{"formula": "defect chalcopyrite HgAl2Se4", "sg": "I-4", "xc": "r2SCAN", "remark": "signs depend on the cell's orientation", "piezo coefficient d14 [pC/N]": 8.7, "piezo coefficient d15 [pC/N]": -4.9, "piezo coefficient d31 [pC/N]": -2.4, "piezo coefficient d36 [pC/N]": 6.4}
{"formula": "NiCuAsO", "sg": "P4/nmm", "case": "lattice fixed to that of PdCuAsO", "xc": "LDA", "remark": "doubtful", "density of states within about 0.2 eV of the Fermi energy [states/eV per atom]": 0.566}
{"formula": "CaSc2MoO6", "sg": "P1", "xc": "r2SCAN+U and HSE06", "maximum thickness-shear-mode (TSM) coupling coefficient k² [%]": 3.0, "maximum effective transverse piezoelectric coefficient e_31,f [C m⁻²]": 0.68, "largest piezoelectric energy harvesting (PEH) figure of merit [GPa]": 3.1}
{"formula": "SrRhGe", "sg": "P213", "xc": "r2SCAN", "Sr-site V_zz [×10²¹ V/m²]": -0.67, "quadrupole asymmetry parameter for strontium": 0.00, "magnitude of C_Q(Sr) [MHz]": 4.96, "highest NQR transition frequency for Sr [MHz]": 0.827, "Rh-site V_zz [×10²¹ V/m²]": 3.23, "quadrupole asymmetry parameter for rhodium": 0.00}
{"formula": "Hf4ZrRh", "sg": "P4/mmm", "case": "[001] axis strained uniaxially by -1%", "xc": "PBEsol", "density of states within about 0.2 eV of the Fermi energy [states/eV per atom]": 1.024, "E_strain [meV atom⁻¹]": 0.529, "applied uniaxial stress (σ > 0 for tension) [GPa]": -0.654}
{"formula": "Pb2HfZrO6", "sg": "Fm-3m", "xc": "PBEsol", "electron effective mass [m_e]": 0.26}
{"formula": "SrCaCuSb2", "sg": "Cmc21", "xc": "r2SCAN+rVV10", "imaginary part of the interband dielectric function at 3 eV": 11, "imaginary part of the interband dielectric function at 5 eV": 7.4}
{"formula": "VPdCu", "sg": "P4/nmm", "xc": "r2SCAN", "imaginary part of the interband dielectric function at 3 eV": 17, "imaginary part of the interband dielectric function at 5 eV": 7.2}
{"formula": "RaPb(SO4)2", "sg": "Pmc21", "xc": "r2SCAN", "mean atoms-in-molecules (AIM) basin volume for Ra [Å^3]": 26.0, "mean atoms-in-molecules (AIM) basin volume for Pb [Å^3]": 21.6, "mean atoms-in-molecules (AIM) basin volume for S [Å^3]": 3.4, "mean atoms-in-molecules (AIM) basin volume for O [Å^3]": 14.7}
{"formula": "La2YGaN", "sg": "P4/mmm", "case": "neutral antisite gallium on the lanthanum sublattice, periodic cell with 30 atoms", "xc": "v2-sregTM", "density of states within about 0.4 eV of the Fermi energy [states/eV per atom]": 0.611}
{"formula": "C20H32MnN6O12", "sg": "P-1", "xc": "r2SCAN+rVV10", "magnetic moment [μB/atom]": 0.1}
{"formula": "ZrTaCu", "sg": "P4/nmm", "xc": "r2SCAN", "Zr 4d orbital occupancy per atom": 3.2, "occupied Zr 4d band centre relative to E_F [eV]": -1.94, "Ta 5d orbital occupancy per atom": 4.1, "occupied Ta 5d band centre relative to E_F [eV]": -1.64, "Cu 3d orbital occupancy per atom": 9.7, "occupied Cu 3d band centre relative to E_F [eV]": -3.33}
{"formula": "LiBaSb", "sg": "P63/mmc", "xc": "PBEsol", "lattice constant a [Å]": 4.876, "unit-cell parameter c [Å]": 8.948, "mass density [g/cm^3]": 4.796, "mean nearest-neighbour distance [Å]": 3.075, "experiment": "a = 4.898, c = 9.014 Å (293 K, diffraction)"}
{"formula": "MgZn2Se3", "sg": "P31m", "xc": "AM05", "V/N [Å³/atom]": 24}
{"formula": "Zr2Mn", "sg": "C2/m", "xc": "r2SCAN", "magnetic moment [μB/atom]": 0.0}
{"formula": "ScTiGa", "sg": "P4/nmm", "xc": "r2SCAN", "d ln μ/d ln V of the magnetic moment μ": 0.72, "bulk modulus −V(∂P/∂V) [GPa]": 90.2}